Calculations on Tb2Te4O11 in C2/c, No. 15 with DFT (r2SCAN) yield an electronic contribution to the dielectric constant of 4.39, a lattice contribution to the static dielectric constant of 17.4, a n of 2.10, a birefringence of 0.281, an optical reflectivity at photon energies below E_g of 0.125 and a clamped-ion polarisability of 31.5 Å³ per formula unit. With hybrid DFT (HSE06), we obtain for RbVCl3 in P63/mmc an electronic contribution to the dielectric constant of 2.93, a n of 1.71, a birefringence of 0.115, an optical reflectivity at photon energies below E_g of 0.069 and a clamped-ion polarisability of 11.8 Å³ per formula unit. With hybrid DFT (HSE06), we obtain for SrCaMgAsP in Cmc21 an electronic contribution to the dielectric constant of 7.17, a n of 2.68, a birefringence of 0.037, an optical reflectivity at photon energies below E_g of 0.208 and a clamped-ion polarisability of 20.6 Å³ per formula unit. Calculations on AlAgSiS4 in I-4, No. 82 with hybrid DFT (HSE06) yield an electronic contribution to the dielectric constant of 4.76, a n of 2.18, a birefringence of 0.016, an optical reflectivity at photon energies below E_g of 0.138 and a clamped-ion polarisability of 20.6 Å³ per formula unit. With hybrid DFT (HSE06), we obtain for TlAgS in Pnma an electronic contribution to the dielectric constant of 9.41, a n of 3.07, a birefringence of 0.156, an optical reflectivity at photon energies below E_g of 0.258 and a clamped-ion polarisability of 12.8 Å³ per formula unit. With DFT (PBEsol), we obtain for olivine lithium iron(II) phosphate an electronic contribution to the dielectric constant of 4.44. With DFT (r2SCAN), we obtain for low-temperature Ag7PS6 argyrodite an electronic contribution to the dielectric constant of 7.25, a lattice contribution to the static dielectric constant of 8.52, a n of 2.69, a birefringence of 0.000, an optical reflectivity at photon energies below E_g of 0.210 and a clamped-ion polarisability of 45.8 Å³ per formula unit. Calculations on TaTiLaO6 in Pna21, No. 33 with DFT (r2SCAN) yield an electronic contribution to the dielectric constant of 5.21, a lattice contribution to the static dielectric constant of 67.1, a n of 2.28, a birefringence of 0.144, an optical reflectivity at photon energies below E_g of 0.153 and a clamped-ion polarisability of 15.8 Å³ per formula unit. With DFT (r2SCAN), we obtain for Sm2O2CN2 in P-3m1, No. 164 an electronic contribution to the dielectric constant of 3.90, a lattice contribution to the static dielectric constant of 7.12, a n of 1.97, a birefringence of 0.282, an optical reflectivity at photon energies below E_g of 0.107 and a clamped-ion polarisability of 12.3 Å³ per formula unit. Calculations on NdSr2SbO6 in P21/c, No. 14 with hybrid DFT (HSE06) yield an electronic contribution to the dielectric constant of 3.62, a n of 1.90, a birefringence of 0.010, an optical reflectivity at photon energies below E_g of 0.097 and a clamped-ion polarisability of 16.5 Å³ per formula unit. Calculations on CrIn2ZnF6 in I4/mmm, No. 139 with r2SCAN+U and HSE06 (remark: has imaginary modes) yield an electronic contribution to the dielectric constant of 3.51, a n of 1.87, a birefringence of 0.033, an optical reflectivity at photon energies below E_g of 0.092, a clamped-ion polarisability of 16.0 Å³ per formula unit and a highest polar longitudinal optical phonon frequency of 511 cm⁻¹. Calculations on CAs2O5 in P1, No. 1 with r2SCAN and r2SCAN+rVV10 yield an electronic contribution to the dielectric constant of 3.28, a lattice contribution to the static dielectric constant of 3.92, a n of 1.81, a birefringence of 0.212, an optical reflectivity at photon energies below E_g of 0.083 and a clamped-ion polarisability of 11.5 Å³ per formula unit. Calculations on NbNaO2 in P63/mmc, No. 194 with hybrid DFT (HSE06) yield an electronic contribution to the dielectric constant of 7.68, a n of 2.77, a birefringence of 1.357, an optical reflectivity at photon energies below E_g of 0.221 and a clamped-ion polarisability of 7.18 Å³ per formula unit. Calculations on Nb2SrO4 in Pbcm, No. 57 with hybrid DFT (HSE06) yield an electronic contribution to the dielectric constant of 7.63, a n of 2.76, a birefringence of 1.108, an optical reflectivity at photon energies below E_g of 0.219 and a clamped-ion polarisability of 15.4 Å³ per formula unit. With DFT (r2SCAN), we obtain for Ba5Sr2O9 in I4/mmm, No. 139 an electronic contribution to the dielectric constant of 3.71, a minimum optical phonon frequency at q = 0 of 33 cm⁻¹ and an ω_max(Γ) with LO–TO splitting of 893 cm⁻¹. Calculations on Cr2PdSrO8 in P-3, No. 147 with hybrid DFT (HSE06) yield an electronic contribution to the dielectric constant of 4.44, a n of 2.11, a birefringence of 0.187, an optical reflectivity at photon energies below E_g of 0.127 and a clamped-ion polarisability of 22.2 Å³ per formula unit. With DFT (r2SCAN), we obtain for Y3LaO6 in C2, No. 5 an electronic contribution to the dielectric constant of 3.83, a lattice contribution to the static dielectric constant of 10.2, a n of 1.96, a birefringence of 0.005, an optical reflectivity at photon energies below E_g of 0.105 and a clamped-ion polarisability of 18.3 Å³ per formula unit. With hybrid DFT (HSE06), we obtain for thallium vanadium sulfide (Tl3VS4) in I-43m, No. 217 an electronic contribution to the dielectric constant of 7.13, a n of 2.67, a birefringence of 0.000, an optical reflectivity at photon energies below E_g of 0.207 and a clamped-ion polarisability of 33.8 Å³ per formula unit. Calculations on Al2HgS4 in I-4, No. 82 with DFT (r2SCAN) yield an electronic contribution to the dielectric constant of 5.26, a lattice contribution to the static dielectric constant of 4.68, a n of 2.29, a birefringence of 0.088, an optical reflectivity at photon energies below E_g of 0.154 and a clamped-ion polarisability of 22.3 Å³ per formula unit. Calculations on Y2NiTiO6 in P21/c with r2SCAN+U and HSE06 yield an electronic contribution to the dielectric constant of 4.62, a lattice contribution to the static dielectric constant of 17.9, a n of 2.15, a birefringence of 0.047, an optical reflectivity at photon energies below E_g of 0.133 and a clamped-ion polarisability of 14.7 Å³ per formula unit. With hybrid DFT (HSE06), we obtain for MoW2Se6 in P-6m2, No. 187 an electronic contribution to the dielectric constant of 11.2, a n of 3.34, a birefringence of 1.426, an optical reflectivity at photon energies below E_g of 0.291 and a clamped-ion polarisability of 35.3 Å³ per formula unit. Calculations on AgVTeO6 in P-31c with hybrid DFT (HSE06) yield an electronic contribution to the dielectric constant of 5.66, a n of 2.38, a birefringence of 0.378, an optical reflectivity at photon energies below E_g of 0.167 and a clamped-ion polarisability of 16.5 Å³ per formula unit. With r2SCAN and HSE06, we obtain for K3GdB6H24 in P21/c, No. 14 an electronic contribution to the dielectric constant of 2.51, a lattice contribution to the static dielectric constant of 4.49, a n of 1.59, a birefringence of 0.009, an optical reflectivity at photon energies below E_g of 0.051 and a clamped-ion polarisability of 28.7 Å³ per formula unit. With r2SCAN+D3, we obtain for chalcopyrite silver gallium disulfide in I-42d, No. 122 an electronic contribution to the dielectric constant of 6.26. Measurements on it find an electronic permittivity of 5.7 (optical reflectivity).